Computed values

DFT (PBE) predicts that Fe2BaO3S [P-31m, No. 162] has a max. atomic moment of 3.03 μB and a magnetization of 0.00 T.
r2SCAN meta-GGA gives Ti2CGe [P6_3/mmc, No. 194] (on the lattice of Ti2CS) (remark: doubtful) an average DOS within approximately ±0.2 eV of the Fermi level of 0.613 states/eV per atom.
DFT (PBE) predicts that NbBi2Y4SbO14 [C2/m, No. 12] has an average bond length from Sb to its 6 closest atoms of 1.986 Å and an average bond length from Nb to its 6 closest atoms of 1.985 Å.
revTPSS gives Ti [Im-3m] (remark: doubtful: the cell is unstable against strain in DFT) an elastic stiffness constant C11 of 104.6 GPa, an elastic stiffness constant C12 of 126.3 GPa and an elastic stiffness constant C44 of 46.19 GPa.
r2SCAN+rVV10 predicts that YBH4Br2 [I222, No. 23] has an exfoliation energy of 12.2 meV/Å².
r2SCAN meta-GGA gives ReNbTi2 [Fm-3m, No. 225] an atomic volume of 16.1 Å3/atom.
Slack's formula on r2SCAN's elastic constants gives xenotime YPO4 [I41/amd] a lattice thermal conductivity estimated with the Slack equation at 300 K of 7.0 W/m-K. When it is measured, the thermal conductivity is 12.02 W/(m K) (polycrystal, 98% dense, 293 K, from thermal diffusivity and specific heat).
a calculation of effective masses (r2SCAN on HSE06's structure, without spin-orbit coupling) gives YCuSe2 [P3m1] an average effective mass of holes with the r²SCAN functional of 0.70 mₑ, an electron effective mass for density of states calculations of 2.33 mₑ, a lightest principal electron mass of 0.60 mₑ, an electron effective mass in the heaviest direction of 2.64 mₑ, a CB to CB+1 separation ΔE at the CBM k-point of 2.01 eV and a density of states effective mass of holes mdh of 1.18 mₑ.
r2SCAN meta-GGA predicts that VMg3O4 [P4/mmm, No. 123] has a formation energy from the elements of -2.77 eV atom⁻¹.
r2SCAN+rVV10 predicts that TlSbO2 [C2/c] has an atomic volume of 19.9 Å3/atom.
r2SCAN meta-GGA predicts that hcp Mg [P6_3/mmc, No. 194] has a magnetization M of 0.00 μ_B/atom.
r2SCAN meta-GGA gives Cu2TiLi [P4/nmm, No. 129] a density of 5.53 g/cm3, an energy above the lowest-energy combination of other phases of 55 meV per atom, a cohesive energy of 3.55 eV atom⁻¹ and a total density of states (TDOS) at EF of 0.42 per eV per atom.
HSE06 hybrid DFT predicts that PtCs6Te2 [Fm-3m, No. 225] has a calculated band gap of 2.02 eV.
DFT (PBEsol) gives ordered GaP0.25As0.75 [R3m, No. 160] a direction-averaged hole mass mh (harmonic mean) of 0.104 mₑ.
RPBE gives the (100) surface of Si5C3Ge2 [C2] (15.3 Å film) (remark: doubtful: it includes the strain energy of another functional's geometry) a surface energy per unit area of 1.35 J/m^2.
r2SCAN+rVV10 gives rocksalt CsF [Fm-3m, No. 225] a calculated band gap of 6.07 eV. As measured, it has a band gap of 9.9 eV.
r2SCAN+U predicts that MnPb2SiO6 [P2_1, No. 4] has a max. atomic moment of 2.55 μB, a magnetization of 0.00 T and a min(E_non-FM) − EFM of -72 meV per magnetic atom.
r2SCAN+U, with Eu²⁺ and U = 5 eV gives EuH2B2O3 [P321] a position of the lowest unoccupied 4f level (r2SCAN+U) of 12.0 eV and a highest filled 4f level in r2SCAN+U of 1.4 eV.
r2SCAN+rVV10 gives Cs3BAs2 [C2/c, No. 15] a density of 4.04 g/cm3, an energy above the lowest-energy combination of other phases of -54 meV per atom and a cohesive energy of 3.01 eV atom⁻¹. In experiments on Cs3BAs2 (phase not stated), the density is 3.929 g/cm³ (monoclinic, calculated from X-ray cell).
a learned potential, Reuss's bound at 300 K, on a structure that the potential relaxed and DFT didn't gives Zr3Mo2Ge3B [P63/mcm] a MLFF Reuss bound on the bulk modulus at T = 300 K of 176.1 GPa.
HSE06 hybrid DFT predicts that PbO2 [I41/amd] has a calculated direct gap Eg^dir of 1.40 eV.
PET-OMAD-S (machine-learned potential) predicts that ordered Cd0.5Hg0.5S0.5Se0.5 [P3m1, No. 156] (remark: without LO-TO splitting) has a highest Γ-point phonon frequency of 246 cm^-1.
r2SCAN meta-GGA gives TlIF6 [P1, No. 1] a calculated band gap of 4.25 eV.
r2SCAN meta-GGA predicts that ZnCuY [Imm2, No. 44] has a density of 6.47 g/cm3, an energy above the lowest-energy combination of other phases of 9 meV per atom, a cohesive energy of 3.50 eV atom⁻¹ and a total density of states (TDOS) at EF of 0.66 per eV per atom.